Simulation summary

CaInAlCl6 (P312); r²SCAN+rVV10; mean atomic volume 28.3 Å3/atom
HfGa2 (Cmcm); r²SCAN; mean atomic volume 17.7 Å3/atom [observed: HfGa2 (I41/amd): volume 17.36 Å³/atom (diffraction)]
AlNb4 (I4/m); GGA-PBEsol; mean atomic volume 17.3 Å3/atom
LiCu2AsO4 (I-42m); r²SCAN+U+rVV10; mean atomic volume 11.3 Å3/atom
KUSe4 (C2/m); r²SCAN+rVV10; mean atomic volume 28.9 Å3/atom
CrN (I4/mmm); GGA-PBEsol; mean atomic volume 8.4 Å3/atom [observed: CrN (Fm-3m): volume 8.92 Å³/atom (diffraction)]
GaAlNAs (P3m1); PET-MAD-S 1.6 (machine-learned potential); mean atomic volume 16.5 Å3/atom
Fe3B2 (P4/mbm); r²SCAN; mean atomic volume 8.8 Å3/atom
TlCa2PuBr8 (P2/m); r²SCAN+U; mean atomic volume 35.8 Å3/atom
chalcopyrite LiInSe2 (I-42d); GGA-PBEsol; mean atomic volume 25.8 Å3/atom
Cs2SrF4 (I4/mmm), +1% isotropic strain within the (001) plane; HSE; mean atomic volume 24.7 Å3/atom
ordered Mo0.75W0.25Pt2 (Immm); r²SCAN; mean atomic volume 15.4 Å3/atom
CaSc2CSn (P4/mmm); PET-OMAD-S (machine-learned potential); mean atomic volume 19.8 Å3/atom
TiGeO4 (I4_1/a); DFT-LDA; mean atomic volume 9.2 Å3/atom
Mg2Be3Se4Te (Imm2); HSE; mean atomic volume 21.5 Å3/atom
LaRu2Si (Cmcm); GGA-PBEsol; mean atomic volume 18.6 Å3/atom
TaRh4 (I4/m); r²SCAN; mean atomic volume 14.4 Å3/atom
C8H10Br2MnN4O2 (C2/c); r²SCAN+rVV10; mean atomic volume 11.1 Å3/atom
geikielite (magnesium titanate); PBEsol, at 300 K with vibrations, on the crystal relaxed again in that; mean atomic volume 10.3 Å3/atom [observed: volume 10.25 Å³/atom (diffraction)]
TbTiVN4 (R3m); r²SCAN; mean atomic volume 12.5 Å3/atom
SrScPt2 (R-3m); r²SCAN; mean atomic volume 23.7 Å3/atom
Y4RuCd (F-43m); r²SCAN; mean atomic volume 26.3 Å3/atom
Li3VSe4 (P-43m); HSE; mean atomic volume 29.8 Å3/atom
Ba2Pt3Si5 (Ibam); r²SCAN; mean atomic volume 19.6 Å3/atom